First-principles data

* Ti5VC3 (titanium vanadium carbide) in Cmmm: r²SCAN volume per atom 12.8 A^3/atom
* LaRhSn intermetallic in P31m, Ga incorporated on the Sn sublattice (Ga(Sn)), 1 in every 9 substituted: PBEsol+DMFT maximum long-time d-shell magnetic moment in the paramagnetic phase 0.052 μ_B, highest instantaneous on-site magnetic moment of the d electrons 1.178 μ_B
* Sc2S3 (scandium sulfide) in Fddd: r²SCAN main Raman peak position 269 1/cm, Raman peak area percent (strongest line) 33, scattering efficiency of the strongest Raman line 860 ×10⁻⁹ per cm per sr, total Raman scattering efficiency 2600 ×10⁻⁹ per cm per sr, Tr(ε∞)/3 7.08
* Cu5In intermetallic in P-62m: r²SCAN average net Bader charge per Cu atom -0.08 e, average net Bader charge per In atom 0.39 e
* cubic Laves phase HfW2: PBEsol volume per atom 17.9 A^3/atom [expt.: volume 18.08 Å³/atom (diffraction)]
* TiAgBr6 in P-1: TM (remark: doubtful: it includes the strain energy of another functional's geometry) ΔHf -0.92 eV per atom
* Ti2NbO6 (titanium niobium oxide) in P-31m: r²SCAN Curie-Weiss temperature θCW 303 K
* YZrPb intermetallic in P4/nmm: r²SCAN NN Zr–Zr separation 3.11 Å, nearest-neighbour bond length d(Y–Pb) 3.16 Å, nearest-neighbour bond length d(Zr–Pb) 3.16 Å
* K3La2NdTe6 (potassium lanthanum neodymium telluride) in C2/m: HSE06 (remark: 4f levels left out) calculated Eg 2.09 eV
* ZnSe (zinc selenide) in P63mc: r²SCAN modulus of rigidity (G) 30.0 GPa, E 78.1 GPa, Poisson ratio (ν) 0.30, calculated density 5.27 g/cc, bulk modulus B 65.2 GPa, universal elastic anisotropy (AU) 0.17 [expt.: ZnSe (F-43m): shear modulus 29.1 GPa, Young's modulus 67 GPa (polycrystal, standard CVD); ZnSe (cubic, F-43m): density 5.3 g/cm³; ZnSe (zinc blende, F-43m): Poisson's ratio 0.28; ZnSe (zincblende, F-43m): bulk modulus 64.7 GPa (low-temperature limit)]
* Ni2Zn14Si17P31 in P2: r2SCANh ΔHf -0.37 eV per atom
* Pb4FeSb6S14 in P21/c: r²SCAN spin magnetic moment μS on the iron atom 3.37 μ_B